Simulation summary

Task: estimate the r2SCAN+U result for FeO (C2/c).
Answer: bulk over shear modulus 2.59, longitudinal sound speed 6.52 km/s, transverse sound speed 3.29 km/s, mean sound speed 3.69 km/s, Debye temperature 505 K and minimum lattice thermal conductivity 1.5 W/(m K)
Experimentally, FeO (phase not stated) has a Debye temperature of 360 K (calorimetric, from heat capacity near 40 K, apparently counted per formula unit rather than per atom). Experimentally, FeO (rock salt, Fm-3m) has a longitudinal speed of sound of 6.35 km/s (polycrystal) and a transverse speed of sound of 3.06 km/s (polycrystal).

Q: What does r2SCAN meta-GGA give for Nb14PtSn (Cmmm) (remark: metallic, and in good metals electrons carry most of the heat)?
A: The bulk over shear modulus is 3.77, the longitudinal sound speed is 5.13 km/s, the transverse sound speed is 2.27 km/s, the mean sound speed is 2.56 km/s, the Debye temperature is 291 K and the minimum lattice thermal conductivity is 0.78 W/(m K).

Q: What does r2SCAN+rVV10 give for Bi₂Sn₂Te₂S₃ (P3̄m1)?
A: The bulk over shear modulus is 1.70, the longitudinal sound speed is 3.18 km/s, the transverse sound speed is 1.83 km/s, the mean sound speed is 2.03 km/s, the Debye temperature is 198 K and the minimum lattice thermal conductivity is 0.41 W/(m K).

Task: estimate the r2SCAN meta-GGA result for Mg3RuPd2Ga3 (P-62m) (remark: metallic, and in good metals electrons carry most of the heat).
Answer: bulk over shear modulus 2.49, longitudinal sound speed 4.87 km/s, transverse sound speed 2.49 km/s, mean sound speed 2.79 km/s, Debye temperature 329 K and minimum lattice thermal conductivity 0.86 W/(m K)

Task: estimate the r2SCAN meta-GGA result for Au₂Zn₂Sn (I4/mmm) (remark: metallic, and in good metals electrons carry most of the heat).
Answer: bulk over shear modulus 5.38, longitudinal sound speed 3.20 km/s, transverse sound speed 1.24 km/s, mean sound speed 1.40 km/s, Debye temperature 157 K and minimum lattice thermal conductivity 0.45 W/(m K)

Q: What does r2SCAN meta-GGA give for Y3Ir2AgIn3 (P-62m) (remark: metallic, and in good metals electrons carry most of the heat)?
A: The bulk over shear modulus is 2.74, the longitudinal sound speed is 4.03 km/s, the transverse sound speed is 2.00 km/s, the mean sound speed is 2.24 km/s, the Debye temperature is 239 K and the minimum lattice thermal conductivity is 0.57 W/(m K).

Q: What does r2SCAN meta-GGA give for YRuGe (Pnma) (remark: metallic, and in good metals electrons carry most of the heat)?
A: The bulk over shear modulus is 2.53, the longitudinal sound speed is 5.08 km/s, the transverse sound speed is 2.58 km/s, the mean sound speed is 2.90 km/s, the Debye temperature is 325 K and the minimum lattice thermal conductivity is 0.81 W/(m K).

Task: estimate the r2SCAN meta-GGA result for Sr₃Pt₂Ge₄ (C2/m) (remark: metallic, and in good metals electrons carry most of the heat).
Answer: bulk over shear modulus 1.94, longitudinal sound speed 3.98 km/s, transverse sound speed 2.20 km/s, mean sound speed 2.45 km/s, Debye temperature 251 K and minimum lattice thermal conductivity 0.55 W/(m K)

Q: What does r2SCAN+rVV10 give for GeSb₆Te₁₀ (R3̄m)?
A: The bulk over shear modulus is 1.51, the longitudinal sound speed is 3.13 km/s, the transverse sound speed is 1.86 km/s, the mean sound speed is 2.06 km/s, the Debye temperature is 193 K and the minimum lattice thermal conductivity is 0.38 W/(m K).

Task: estimate the r2SCAN meta-GGA result for Ta2Nb5Sn (I4/mmm) (remark: metallic, and in good metals electrons carry most of the heat).
Answer: bulk over shear modulus 3.36, longitudinal sound speed 4.80 km/s, transverse sound speed 2.22 km/s, mean sound speed 2.50 km/s, Debye temperature 281 K and minimum lattice thermal conductivity 0.73 W/(m K)

Q: What does r2SCAN meta-GGA give for La₁₁Mn₃C₁₈ (R3̄)?
A: The bulk over shear modulus is 2.15, the longitudinal sound speed is 5.39 km/s, the transverse sound speed is 2.89 km/s, the mean sound speed is 3.22 km/s, the Debye temperature is 375 K and the minimum lattice thermal conductivity is 0.95 W/(m K).

Task: estimate the r2SCAN+rVV10 result for CIPS (CuInP2S6) (Cc).
Answer: bulk over shear modulus 1.65, longitudinal sound speed 4.26 km/s, transverse sound speed 2.47 km/s, mean sound speed 2.74 km/s, Debye temperature 295 K and minimum lattice thermal conductivity 0.67 W/(m K)

Task: estimate the r2SCAN meta-GGA result for Y₂Ni₃Zn (P6₃/mmc) (remark: metallic, and in good metals electrons carry most of the heat).
Answer: bulk over shear modulus 2.37, longitudinal sound speed 4.89 km/s, transverse sound speed 2.54 km/s, mean sound speed 2.84 km/s, Debye temperature 336 K and minimum lattice thermal conductivity 0.88 W/(m K)

Task: estimate the r2SCAN meta-GGA result for Ti₂PtAuAl₂ (P6̄m2) (remark: metallic, and in good metals electrons carry most of the heat).
Answer: bulk over shear modulus 2.32, longitudinal sound speed 5.09 km/s, transverse sound speed 2.67 km/s, mean sound speed 2.98 km/s, Debye temperature 353 K and minimum lattice thermal conductivity 0.92 W/(m K)

Q: What does r2SCAN meta-GGA give for LaScMg₂Ag₄ (R3̄m) (remark: metallic, and in good metals electrons carry most of the heat)?
A: The bulk over shear modulus is 3.30, the longitudinal sound speed is 3.75 km/s, the transverse sound speed is 1.74 km/s, the mean sound speed is 1.96 km/s, the Debye temperature is 210 K and the minimum lattice thermal conductivity is 0.52 W/(m K).

Task: estimate the r2SCAN meta-GGA result for MnPd₅Cu₄ (P4/mmm) (remark: metallic, and in good metals electrons carry most of the heat).
Answer: bulk over shear modulus 3.24, longitudinal sound speed 4.77 km/s, transverse sound speed 2.23 km/s, mean sound speed 2.51 km/s, Debye temperature 314 K and minimum lattice thermal conductivity 0.90 W/(m K)

Q: What does r2SCAN+rVV10 give for Zr2Te3Se (P-3m1) (remark: metallic, and in good metals electrons carry most of the heat)?
A: The bulk over shear modulus is 1.39, the longitudinal sound speed is 3.00 km/s, the transverse sound speed is 1.82 km/s, the mean sound speed is 2.01 km/s, the Debye temperature is 193 K and the minimum lattice thermal conductivity is 0.38 W/(m K).

Task: estimate the r2SCAN+rVV10 result for Ag2CuSnSe3S (Cm) (remark: metallic, and in good metals electrons carry most of the heat).
Answer: bulk over shear modulus 4.38, longitudinal sound speed 3.74 km/s, transverse sound speed 1.57 km/s, mean sound speed 1.77 km/s, Debye temperature 183 K and minimum lattice thermal conductivity 0.46 W/(m K)

Task: estimate the r2SCAN+U+rVV10 result for FeSn₂O₂Cl₂ (C2/m).
Answer: bulk over shear modulus 1.76, longitudinal sound speed 3.50 km/s, transverse sound speed 1.99 km/s, mean sound speed 2.21 km/s, Debye temperature 245 K and minimum lattice thermal conductivity 0.58 W/(m K)

Q: What does r2SCAN meta-GGA give for BaAl₃Ge (I4mm) (remark: metallic, and in good metals electrons carry most of the heat)?
A: The bulk over shear modulus is 1.80, the longitudinal sound speed is 4.76 km/s, the transverse sound speed is 2.69 km/s, the mean sound speed is 2.99 km/s, the Debye temperature is 313 K and the minimum lattice thermal conductivity is 0.70 W/(m K).

Q: What does r2SCAN+rVV10 give for GeSb₂Te₄ (Pbam)?
A: The bulk over shear modulus is 2.55, the longitudinal sound speed is 2.27 km/s, the transverse sound speed is 1.15 km/s, the mean sound speed is 1.29 km/s, the Debye temperature is 120 K and the minimum lattice thermal conductivity is 0.25 W/(m K).
Experimentally, GeSb2Te4 (trigonal layered septuple-layer structure with Ge/Sb site disorder, R-3m) has a Debye temperature of 164 K (single crystal, calorimetric, low-temperature heat capacity fit).

Q: What does r2SCAN meta-GGA give for Hf2PdPt (Amm2) (remark: metallic, and in good metals electrons carry most of the heat)?
A: The bulk over shear modulus is 3.49, the longitudinal sound speed is 4.06 km/s, the transverse sound speed is 1.85 km/s, the mean sound speed is 2.08 km/s, the Debye temperature is 234 K and the minimum lattice thermal conductivity is 0.62 W/(m K).

Q: What does r2SCAN meta-GGA give for MgMnRhPt (F-43m) (remark: metallic, and in good metals electrons carry most of the heat)?
A: The bulk over shear modulus is 2.07, the longitudinal sound speed is 4.87 km/s, the transverse sound speed is 2.64 km/s, the mean sound speed is 2.95 km/s, the Debye temperature is 358 K and the minimum lattice thermal conductivity is 0.94 W/(m K).

Q: What does r2SCAN meta-GGA give for La₄Mg₇Si₆ (C2/m) (remark: metallic, and in good metals electrons carry most of the heat)?
A: The bulk over shear modulus is 1.34, the longitudinal sound speed is 5.80 km/s, the transverse sound speed is 3.55 km/s, the mean sound speed is 3.92 km/s, the Debye temperature is 408 K and the minimum lattice thermal conductivity is 0.88 W/(m K).